Computed values

HSE06 gives NaTl2RhF6 (space group Fm-3m) a calculated least direct gap of 3.99 eV, a calculated band gap with spin-orbit coupling of 3.90 eV and a calculated least direct gap with spin-orbit coupling of 3.90 eV.
HSE06 predicts that Fe3Te3O9(TeO3) (space group P21/c) has a sizes of the largest moments within atomic spheres (Fe) of 4.00 μB and a sizes of the largest moments within atomic spheres (O) of 0.18 μB.
r2SCAN+rVV10 with HSE06 band edges gives the Va_W defect in ordered W0.5Mo0.5Se2 (space group Cmm2) (under the most favorable growth conditions for the defect) a formation energy with Fermi level in mid gap of 3.26 eV.
r2SCAN predicts that ScMgCd2 (space group Fm-3m) has a volume of 20.9 Å³/atom.
HSE06 gives Ni11Ge2Te4 (space group P4mm) a calculated band gap of 0.00 eV.
r2SCAN, from the optical spectrum predicts that Ho5NiPb3 (space group P63/mcm) has a plasma energy of the free electrons of 2.29 eV.
r2SCAN with HSE06 band edges gives the K_Ba defect in Ba2Ga6O11 (space group Pnnm) (at (x, y, z) = (0.03, 0.15, 0), Wyckoff 4g) (remark: further charges may be stable) a zero phonon line (electron capture at charge 0) of 3.32 eV, a relaxation energy (electron capture at charge 0) of 1.16 eV, a mean phonon energy (electron capture at charge 0) of 58 meV, a lower bound on the Huang Rhys factor (electron capture at charge 0) of 19.9, a classical barrier to nonradiative capture (electron capture at charge 0) of 1.00 eV and an emission peak if radiative (electron capture at charge 0) of 2.16 eV.
r2SCAN predicts that Na2S4O6·2H2O (space group C2) has a largest harvesting figure of 0.94 GPa.
r2SCAN and r2SCAN+rVV10 gives Zn2AuGaTe4 (space group I-42m) (remark: signs depend on the cell's orientation) an ions' part of the Pockels coefficient (r41) of -0.32 pm/V and an ions' part of the Pockels coefficient (r63) of -0.46 pm/V.
r2SCAN gives Li2BaBe4O6 (space group P4/ncc) a hole mass (in the ab plane) of 5.3 m_e and a hole mass (along c) of 1.9 m_e.
r2SCAN predicts that ScZr2Pd2 (space group P4/mbm) has a states at the Fermi level of 0.90 per eV per atom.
r2SCAN gives Pd6GeBi (space group P4/mmm) a colour CIELAB (L*) of 85, a colour CIELAB (a*) of 0.00, a colour CIELAB (b*) of 1 and a colour CIELAB (C*) of 1.
EAM (force field) gives Ti2Ni (space group I4/mmm) (biaxial ε∥ = +1.2%, (001) plane) a volume of 15.4 Å³/atom. In the lab, unstrained Ti2Ni (Fd-3m) shows a volume of 15.11 Å³/atom (diffraction).
r2SCAN+rVV10 with HSE06 band edges predicts that a film of rhombohedral germanium telluride (11-20) on cubic lead selenide (100), coincidence cell 3 has a valence offset (film less substrate) of 0.310 eV and a conduction offset (film less substrate) of 0.705 eV.
r2SCAN+rVV10 predicts that CsAsS (space group C2/m) has a hole mass (along b) of 0.29 m_e, a hole mass (at 7° from the normal to the ab plane) of 5.7 m_e and a hole mass (at 7° from a) of 20 m_e.
r2SCAN gives C4H8BNaO4 (space group C2/c) a r2SCAN gap without the coupling of 5.02 eV.